Q: What does r2SCAN+U+rVV10 give for DyCuO₃ in Pnma (remark: 4f moments left out)?
A: The maximum magnetic moment on an individual atom is 0.85 Bohr magnetons and the volume magnetization μ_0M is 0.00 T.

Q: What does r2SCAN+U give for Na₄MnO₄ in Fmm2?
A: The maximum magnetic moment on an individual atom is 2.40 Bohr magnetons, the volume magnetization μ_0M is 0.00 T and the energy by which FM order is favored over the best competing order is -2 meV per magnetic atom.

Q: What does r2SCAN+rVV10 give for Mn2RhH4Br in P-4m2?
A: The maximum magnetic moment on an individual atom is 3.84 Bohr magnetons, the volume magnetization μ_0M is 0.00 T and the energy by which FM order is favored over the best competing order is -71 meV per magnetic atom.

Task: estimate the r2SCAN result for CuHfO₃ in Cc.
Answer: maximum magnetic moment on an individual atom 0.64 Bohr magnetons, volume magnetization μ_0M 0.00 T and energy by which FM order is favored over the best competing order -13 meV per magnetic atom

Task: estimate the r2SCAN result for Mn₄Fe₂Ga₃ in C2/m.
Answer: maximum magnetic moment on an individual atom 3.69 Bohr magnetons, volume magnetization μ_0M 0.59 T, absolute value of the spin polarization at E_F 24 % and energy by which FM order is favored over the best competing order -50 meV per magnetic atom

Q: What does r2SCAN+rVV10 give for TiVO₄ in P2₁/m (remark: the magnetic order is undecided)?
A: The maximum magnetic moment on an individual atom is 0.77 Bohr magnetons, the volume magnetization μ_0M is 0.18 T and the energy by which FM order is favored over the best competing order is 0.0 meV per magnetic atom.

Task: estimate the r2SCAN result for La₂MnN₄ in Pnma.
Answer: maximum magnetic moment on an individual atom 0.80 Bohr magnetons, volume magnetization μ_0M 0.12 T, absolute value of the spin polarization at E_F 100 % and energy by which FM order is favored over the best competing order 20 meV per magnetic atom

Task: estimate the r2SCAN+U result for Ca₂MnF₆ in I4/mmm.
Answer: maximum magnetic moment on an individual atom 4.44 Bohr magnetons, volume magnetization μ_0M 0.00 T and energy by which FM order is favored over the best competing order -5 meV per magnetic atom

Q: What does r2SCAN give for Sr₇LaMnNb₁₅O₄₈ in P1 (remark: the magnetic order is undecided)?
A: The maximum magnetic moment on an individual atom is 2.45 Bohr magnetons, the volume magnetization μ_0M is 0.04 T and the energy by which FM order is favored over the best competing order is 0.0 meV per magnetic atom.

Q: What does r2SCAN give for manganese monogermanide in P2₁3?
A: The maximum magnetic moment on an individual atom is 3.21 Bohr magnetons, the volume magnetization μ_0M is 0.00 T, the absolute value of the spin polarization at E_F is 0.00 % and the energy by which FM order is favored over the best competing order is -20 meV per magnetic atom.
In the lab, it shows an ordered moment of 1.81 μB (B20, for Mn, neutron powder diffraction) and a saturation moment per atom of 0.95 μB (B20, in a saturating field, 5 K, approximate; field-induced technical saturation above about 13 T, helimagnet, magnetization curves).

Task: estimate the r2SCAN result for Ni₅Ga₂C in Cmmm (remark: the magnetic order is undecided).
Answer: maximum magnetic moment on an individual atom 0.07 Bohr magnetons, volume magnetization μ_0M 0.01 T, absolute value of the spin polarization at E_F 1 % and energy by which FM order is favored over the best competing order 0.0 meV per magnetic atom

Q: What does r2SCAN give for Zn₃MnSe₄ in P4̄3m?
A: The maximum magnetic moment on an individual atom is 4.28 Bohr magnetons, the volume magnetization μ_0M is 0.00 T and the energy by which FM order is favored over the best competing order is -10 meV per magnetic atom.